Simulation summary

## NpCu₂Cs₃Br₉ (P3̄m1, no. 164)
r2SCAN+U+rVV10 results
volume per atom: 32.5 A^3/atom

## Co₂LiSbSe₄ (I4̄2m, no. 121), (001) in-plane biaxial strain of -1%
DFT (r2SCAN) results
volume per atom: 22.1 A^3/atom

## CuLaAl (P4/nmm, no. 129)
DFT (PBEsol) results
volume per atom: 20.3 A^3/atom

## La3AuSnSe7 (P63)
r2SCAN+rVV10 results
volume per atom: 26.5 A^3/atom

## Cr₃NiCu₂Se₈ (R3̄m, no. 166)
DFT (r2SCAN) results
volume per atom: 19.6 A^3/atom

## α-quartz SiO₂, under an applied pressure of 1.5 GPa
non-SCC DFTB (tight binding) results
volume per atom: 11.7 A^3/atom
experiment: SiO2 (P3221) at ambient pressure: volume 12.57 Å³/atom (diffraction)

## LiCs₂AsI₆ (Fm3̄m, no. 225)
r2SCAN+rVV10 results
volume per atom: 39.1 A^3/atom

## chalcopyrite MgSiAs₂ (I4̄2d, no. 122)
r2SCAN0 results
volume per atom: 23.1 A^3/atom